orthorhombic Nd3O7Sb in Cmcm by r2SCAN meta-GGA → atomic volume 14.6 A^3/atom
MgSn2As2 in Cmc21 by GGA-PBEsol → atomic volume 24.1 A^3/atom
tetragonal AlLa14Sn in P4/mmm by r2SCAN meta-GGA → atomic volume 34.5 A^3/atom
monoclinic ordered Hg0.5Zn0.5S in Cm by r2SCAN meta-GGA → atomic volume 22.5 A^3/atom
orthorhombic Al2Fe3Ge4 in Cmcm by r2SCAN meta-GGA → atomic volume 13.9 A^3/atom
tetragonal CuRuZn2 in P4/mmm by DFT-LDA → atomic volume 12.3 A^3/atom
tetragonal B4Ir4La in P4_2/n by r2SCAN meta-GGA → atomic volume 13.1 A^3/atom [lab value: volume 12.99 Å³/atom (diffraction)]
orthorhombic O3SrZr in Pnma by revPBE+D3 → atomic volume 13.9 A^3/atom [lab value: volume 13.79 Å³/atom (diffraction)]
trigonal Br6CsMgU in P-31c by r2SCAN+U → atomic volume 41.5 A^3/atom
tetragonal Au2Tm in I4/mmm by r2SCANh → atomic volume 19.9 A^3/atom [lab value: volume 19.69 Å³/atom (diffraction)]
WO3 in Pm-3m by GGA-PBEsol → atomic volume 13.8 A^3/atom [lab value: WO3 (P21/c): volume 13.22 Å³/atom (diffraction)]
tetragonal Co2Ti5ZnZr2 in P4/mbm by r2SCAN meta-GGA → atomic volume 16.6 A^3/atom